Pd4Se (P-421c): calculated and measured properties

Heat capacity at 300 K. Calculations give 126 J/(K mol Pd4Se) with DFT-r2SCAN. In the lab it is 137 J/(mol K) (heat capacity, 298.15 K, calorimetry) and 32.75 cal/(mol K) (heat capacity, 298.15 K, adiabatic calorimetry).

Lattice constant a. Calculations give 5.276 Å with DFT-r2SCAN and 5.219 Å with DFT-PBEsol. Measurements give 5.232 Å (tetragonal), 5.23 Å, 5.23 Å and 5.234 Å (tetragonal).

Lattice constant c. Calculations give 5.639 Å with DFT-PBEsol and 5.696 Å with DFT-r2SCAN. Experiment gives 5.643 Å.